Simulation summary

| Crystal | Symmetry | Case | Functional | Result | experiment |
|---|---|---|---|---|---|
| cubic BAs | F-43m | - | GLLB-SC | hole mass (harmonic mean over directions) 0.231 m_e | - |
| TlTmO2 | R-3m | - | r2SCAN | energy of formation -2.65 eV/atom | - |
| CsPbSb | Cmc21, no. 36 | - | HSE06 | theoretical band gap 0.61 eV | - |
| Ca2Fe2O5 (dicalcium ferrite) | Ima2, no. 46 | - | r2SCAN+U | energy of formation -2.45 eV/atom | Ca2Fe2O5 (Pnma): formation enthalpy -2130.1 kJ/mol, or -2.453 eV/atom (298 K) |
| Zn2STe | P-4m2, no. 115 | (001)-plane biaxial strain: -1.5% | HSEsol | theoretical smallest direct gap 1.767 eV | - |
| B2 PdCu | Pm-3m | -1% uniaxial strain along [110] | LDA | volume 12.6 Å³/atom | unstrained PdCu (Pm-3m): volume 13.34 Å³/atom (diffraction) |
| CsCuF4 | C2/c, no. 15 | - | r2SCAN+rVV10 | density 4.69 g/cm³; energy above competing phases 21 meV/atom; cohesive energy 3.64 eV/atom | - |
| RuAsP | Pmn21, no. 31 | - | QSGW | least direct gap by QSGW 1.38 eV | - |